Calculated properties

When Cs3CaCd2F9 (space group P-3m1) is calculated with r²SCAN, the calculated bandgap energy is 5.27 eV.
When Pd3GaSb (space group P2_1/m) is calculated with r²SCAN, the unscreened intraband plasma energy is 4.65 eV, the smallest eigenvalue of the unscreened plasma frequency tensor is 3.71 eV, the lowest bulk plasmon energy is 14.28 eV, the localised surface plasmon Q factor (−ε1/ε2) for 633 nm light is 0.34, the total solar absorptance of an opaque surface is 37 % and the T_vis of a 10 nm film is 27 %.
We ran r²SCAN + SOC on Ag6TeO6 (space group R-3) and found that its hole-band spin splitting is 0.00 meV, its linear-in-k valence-band spin-splitting parameter is 0.00 eV Å, its spin splitting of the conduction band is 0.00 meV and its spin-splitting coefficient α for conduction electrons is 0.00 eV Å.
When Mg3P2 (space group C2/m) (under biaxial strain of -1.6% in the (001) plane) is calculated with GGA-PBEsol, the V/N is 19.3 Å^3/atom. As measured, unstrained Mg3P2 (Pn-3m) has a volume of 20.75 Å³/atom (diffraction).
When fcc Pd(110)/rhombohedral B6As(01-12) is calculated with r²SCAN+rVV10 (remark: this method failed a lab check: work of separation), the separation work is 3.25 J/m².
When Ba2CuN2 (space group I4/mmm) is calculated with r²SCAN, the V/N is 21.5 Å^3/atom.
We ran r²SCAN on Y12Ni6Sn (space group Im-3) and found that its mean Ni spin moment together with the spin it induces in its surroundings is 0.29 Bohr magnetons.
We ran r²SCAN+U on LaCuFeO4(O2) (space group P1) and found that its hole effective mass at 2 degrees from the crystallographic a direction is 2.8 m_e, its mh* (2° from c*) is 18 m_e and its hole effective mass mh* at 11° from the b* axis is 29 m_e.
When AsSeCl (space group P2_1/m) is calculated with MACE-MPA-0+D3(BJ) (machine-learned potential), the lowest zone-center optical phonon frequency (negative if imaginary) is 52.43 cm^-1.
We ran r²SCAN on NdPdSn (space group Pnma) and found that its elastic constant C11 is 132 GPa, its elastic constant C12 is 51.7 GPa, its elastic constant C13 is 63.4 GPa, its elastic constant C22 is 148 GPa, its elastic constant C23 is 87.2 GPa and its elastic constant C33 is 137 GPa.
We ran HSE06 on Cs3Tl2Cl9 (01-12) (space group R-3c) (a half-occupied layer of CsCl termination above 2 Cl, from the bulk band edges) and found that its CBM depth below vacuum is 4.47 eV.
When LaYInSn (space group Amm2) is calculated with r²SCAN, the calculated bandgap energy is 0.00 eV.
When TiFeGa5 (space group P4/mmm) is calculated with r²SCAN, the NN Fe–Ga separation is 2.42 Å, the smallest gallium–gallium separation d_min is 2.70 Å and the NN Ti–Ga separation is 2.80 Å.
We ran r²SCAN on Y2MgCo (space group P4/mmm) and found that its orbital-resolved DOS at EF for Y 4d (eV⁻¹ per Y atom) is 0.43 and its orbital-resolved DOS at EF for Co 3d (eV⁻¹ per Co atom) is 0.080.
When Y5PtGa2 (space group Pbam) is calculated with r²SCAN, the Im ε_inter at ħω = 3 eV is 8.6 and the Im ε_inter at ħω = 5 eV is 7.4.
When Sr2GaWO6 (space group P2_1/c) is calculated with r²SCAN+U, the ΔE_hull is 28 meV/atom and the calculated density is 7.16 g/cm^3.
When RuO2(110) with a NiAl(110) overlayer is calculated with r²SCAN+rVV10 (remark: this method failed its lab check), the ideal work of separation (W_sep) is 2.65 J/m², the work of adhesion Wad (at most 2γ_metal) is 2.65 J/m² and the equilibrium wetting angle θeq is 71 deg.
We ran r²SCAN + SOC on electrons as charge carriers in Ca6HfO8 (space group Fm-3m) and found that its (S²σ/τ)_max at T = 300 K is 11 ×10¹⁰ W/(m K² s), its (S²σ/τ)_max at T = 600 K is 32 ×10¹⁰ W/(m K² s) and its (S²σ/τ)_max at T = 900 K is 59 ×10¹⁰ W/(m K² s).
We ran r²SCAN on DyPS4 (space group I4_1/acd) (at T = 300 K) and found that its a-axis lattice thermal conductivity of a single 100 nm grain is 0.97 W/m-K, its lattice thermal conductivity along the b axis within a single 100 nm grain is 0.97 W/m-K and its lattice thermal conductivity κL of an individual 100 nm crystallite along the c axis is 1.1 W/m-K.
When La2AuInSe5 (space group Cmc21) is calculated with r²SCAN+rVV10, the electron band mass is 0.31 m_e.
We ran r²SCAN+rVV10 on Sr2HgAs2 (space group Cmc2_1) and found that its E_form is -1.07 eV/atom.
We ran r²SCAN on YRuIn4 (space group Pmma) and found that its maximum ρλ over the transport axes is 31.7 ×10⁻¹⁶ Ω m².
We ran r²SCAN on orthorhombic perovskite YInO3 (under biaxial strain of -1.6% in the (010) plane) (remark: without LO-TO splitting) and found that its top zone-centre optical mode is 659 cm^-1. As measured, unstrained YInO3 (P63cm) has a highest zone-centre phonon of 611 cm⁻¹ (powder, 295 K, Raman).
When Li4FeSbTe2O12 (space group P1) is calculated with HSE06, the calculated electronic band gap Eg with SOC included is 3.40 eV.
When MnSb2F12 (space group P-1) is calculated with r²SCAN+U+rVV10, the elastic constant C44 is 17.9 GPa, the elastic constant C55 is 20.4 GPa, the elastic constant C66 is 12.9 GPa, the elastic constant C14 is -5.2 GPa, the elastic constant C15 is -1.2 GPa and the elastic constant C16 is 0.3 GPa.
When Sr2ZrPt7Ge3 (space group I-4m2) is calculated with r²SCAN, the mean Sr Bader volume is 17.0 Å3, the mean Zr Bader volume is 11.7 Å3, the mean Pt Bader volume is 22.0 Å3 and the mean Ge Bader volume is 16.3 Å3.
We ran r²SCAN on Y3IrC4 (space group Immm) and found that its L* is 68, its redness (a*) is -1, its b* is -3 and its CIELAB chroma C* is 3.
We ran r²SCAN on Ba2Te3O10 (space group C2/m) and found that its electron effective mass along b is 0.58 m_e, its electron effective mass along a direction 17° from [101] is 0.97 m_e and its effective mass mn* for electrons 22° away from the c axis is 6.2 m_e.
We ran HSE06 on Mn3Cr3Te2O16 (space group P1) and found that its calculated bandgap energy is 1.46 eV.
When Al2SbBi (space group R-3m) is calculated with GGA-PBEsol, the V/N is 24.2 Å^3/atom.
When YbCu4Cd (space group F-43m) is calculated with r²SCAN, the mean Yb Bader volume is 14.7 Å3, the mean Cu Bader volume is 14.2 Å3 and the mean Cd Bader volume is 19.0 Å3.
When defect chalcopyrite HgIn2Te4 is calculated with r²SCAN and r²SCAN+rVV10 (remark: signs depend on the cell's orientation), the clamped-ion electro-optic coefficient r41 is -6.16 pm/V, the clamped-ion electro-optic coefficient r63 is -6.04 pm/V, the clamped-ion electro-optic coefficient r51 is 0.88 pm/V and the clamped-ion electro-optic coefficient r13 is 0.86 pm/V.